- CoFeO(BO<sub>3</sub>) warwickite: r²SCAN+U hole effective density of states (Nv) at 300 K 3.8e+20 cm⁻³, splitting between the top valence band and the next same-spin band 0.00 eV, ΔE to VB top of opposite spin 0.07 eV
- AlH<sub>2</sub>P<sub>3</sub>O<sub>10</sub> (space group P2<sub>1</sub>/c): r2SCAN electron effective mass m<sub>n</sub>* (density of states) 0.53 m₀, conduction band effective density of states N<sub>c</sub> at 300 K 9.6e+18 cm⁻³, spacing of the two lowest CBs 1.21 eV, hole eff. mass 22 m₀, density of states effective mass of holes 19 m₀, hole effective density of states (Nv) at 300 K 2e+21 cm⁻³
- NaCuHfSe<sub>2</sub>S (space group Cmcm): r²SCAN shifted to the HSE06 gap refractive index at 589 nm for light polarized along a 3.29, refractive index along the b axis at 589 nm 2.91, real part of the refractive index for E ∥ c at 589 nm 3.26
- LiZnN(110)/cubic CdSe(110) interface: r²SCAN+rVV10 with HSE06 band edges valence band lineup (film measured from the substrate) 0.30 eV, conduction band lineup (film measured from the substrate) 0.81 eV
- Cu2As2O7 (space group C2/c), at 300 K: r2SCAN v<sub>median</sub> of heat-carrying phonons 2.3 km s⁻¹
- SrSi (space group Pnma): r2SCAN E<sub>f</sub> -0.5 eV per atom; vs experiment: SrSi (Cmcm): formation enthalpy -103.4 kJ/mol (powder, 298 K, Knudsen effusion mass spectrometry and weight loss)
- (010) Ag<sub>2</sub>O<sub>3</sub> surface (space group Fdd2), O-terminated, with Ag beneath: r2SCAN perpendicular relaxation of the outermost oxygen atoms away from the slab's central plane -0.07 angstrom
- AcCl<sub>3</sub> (space group P6<sub>3</sub>/m), V<sub>Ac</sub>: r²SCAN+rVV10 with HSE06 band edges (remark: further charges may be stable) emission linewidth at 300 K for electron capture by the -2 charge state 0.73 eV
- Pd<sub>6</sub>Sb<sub>2</sub>Se (space group P-62m): r2SCAN D(E<sub>F</sub>) 0.65 per eV per atom
- cubic perovskite CsMnCl<sub>3</sub>: r²SCAN+U+rVV10 B/G 1.73, longitudinal speed of sound 4.25 km s⁻¹, transverse elastic wave velocity v<sub>t</sub> 2.43 km s⁻¹, Debye velocity 2.70 km s⁻¹, T<sub>Debye</sub> 269 K, minimum lattice contribution to the thermal conductivity 0.57 W/m·K
- IrZnIn (space group Imma): r2SCAN (remark: metallic, and in good metals electrons carry most of the heat) B/G 2.19, longitudinal speed of sound 4.48 km s⁻¹, transverse elastic wave velocity v<sub>t</sub> 2.39 km s⁻¹, Debye velocity 2.67 km s⁻¹, T<sub>Debye</sub> 296 K, minimum lattice contribution to the thermal conductivity 0.72 W/m·K
- Na<sub>6</sub>MnTe<sub>4</sub> (space group P6<sub>3</sub>mc): r²SCAN+rVV10 and HSE06 frequency of the most intense IR-active phonon 115 cm⁻¹, infrared intensity I<sub>IR</sub> of the strongest IR-active phonon 411 km/mol, sum of infrared (IR) band intensities 1444 km/mol, largest ω<sub>LO</sub> among the polar modes 221 cm⁻¹
- TiVGaN (space group P6<sub>3</sub>mc): r2SCAN B<sub>0</sub> 167 GPa
- Ba<sub>2</sub>Ni<sub>2</sub>In (space group R-3m), at 1 GPa: PBEsol theoretical energy gap 0.0 eV
- orthorhombic CsSrFe3O6 (space group Pca2_1, No. 29): r²SCAN+U D<sub>calc</sub> 4.04 g/cc, ΔE vs. competing phases -4 meV per atom
- Hf<sub>2</sub>V<sub>3</sub>Ga (space group P6<sub>3</sub>/mmc): r2SCAN average volume per atom 17 Å3/atom
- Ca<sub>2</sub>Nb<sub>2</sub>O<sub>7</sub> (space group P-1), at 600 kelvin: r2SCAN median mean free path Λ of thermal energy carriers 6.6 nm, v<sub>median</sub> of heat-carrying phonons 2.7 km s⁻¹, median phonon lifetime (heat-carrying modes) 2.2 ps
- antifluorite Mg<sub>2</sub>Si, Al<sub>Mg</sub>, growth conditions most conducive to defect formation: r²SCAN with HSE06 band edges (remark: further charges may be stable) defect formation energy at the valence band maximum (q = +1) -0.06 eV, defect formation energy at the valence band maximum (q = 0) 0.49 eV
- Zr<sub>3</sub>Ru<sub>6</sub>SnGe<sub>2</sub> (space group Immm): HSE06 maximum phonon frequency at Γ (simulation cell) 265.3 cm⁻¹, alloy formation enthalpy from the Fm-3m parent compounds ZrRu<sub>2</sub>Sn and ZrRu<sub>2</sub>Ge 11.89 meV per atom
- InMoO4F (space group C2/m), at 6 GPa: PBEsol ε<sub>s</sub> 8
- Im-3m Ta(111) on P63/mmc Sc2O2S(0001): r²SCAN+rVV10 shortest distance across the interface 2.01 angstrom, interfacial dipole energy 0.50 eV
- C<sub>12</sub>H<sub>18</sub>Cl<sub>4</sub>N<sub>2</sub> (space group P-1): r²SCAN+rVV10 average volume per atom 10 Å3/atom
- V<sub>4</sub>CrB<sub>4</sub> (space group I4/mmm): r2SCAN D<sub>calc</sub> 5.84 g/cc, cohesive energy of the solid 5.95 eV per atom, DOS(E<sub>F</sub>) 0.405 per eV per atom
- Cu<sub>2</sub>IrO<sub>5</sub> (space group C2/c): HSE06 largest principal hole effective mass 5.9 m₀, density of states effective mass of holes 3.7 m₀, hole effective density of states (Nv) at 300 K 1.8e+20 cm⁻³